Simulation summary

InGaN2 (space group P-4m2), -2% biaxial strain parallel to (110) by GFN1-xTB (tight binding) => volume 14.6 Å3/atom
Hg3AsSe4I (space group P63mc) by r2SCAN+D4 => volume 29.4 Å3/atom
MoVC2 (space group R-3m) by PET-MAD-S 1.6 (machine-learned potential) => volume 9.7 Å3/atom
La2TeI2 (space group P-3m1) by vdW-DF-cx => volume 37.8 Å3/atom
InGa2P3 (space group I-4m2) by DFT (LDA) => volume 21.2 Å3/atom
RbPb4Bi3 (space group R-3m) by DFT-r2SCAN => volume 36.1 Å3/atom
SiO2 (space group I41/amd) by DFT-r2SCAN => volume 20.1 Å3/atom [measured: SiO2 (P3221): volume 12.56 Å³/atom (diffraction)]
CsRh2BiSb (space group I4mm) by DFT-PBE => volume 29.4 Å3/atom
GaSbO4 (space group Cmmm) by DFT-r2SCAN => volume 10.8 Å3/atom
tetradymite-type Hf2PTe2 by r2SCAN+rVV10 => volume 24.7 Å3/atom
TlICl2 (space group R-3m) by r2SCAN+rVV10 => volume 30.3 Å3/atom
BeO (space group P42/mnm) by Tersoff (force field) => volume 7.9 Å3/atom [measured: volume 6.97 Å³/atom (diffraction)]
RbSiHS (space group P21/m) by r2SCAN+rVV10 => volume 22.9 Å3/atom
CsNaCdTe2 (space group I-4m2) by HSEsol => volume 35.3 Å3/atom
LaPd2Ga3 (space group P6/mmm) by DFT-r2SCAN => volume 18.4 Å3/atom [measured: volume 18.29 Å³/atom (diffraction)]
ZnSiN2 (space group P3m1) by PBE+D3(BJ) => volume 10.5 Å3/atom